hybrid DFT (HSE06) run on Al2O3 in P63/mmc finished: volume = 9.0 Å³ per atom [experiment: Al2O3 (R-3c): volume 8.47 Å³/atom (diffraction)]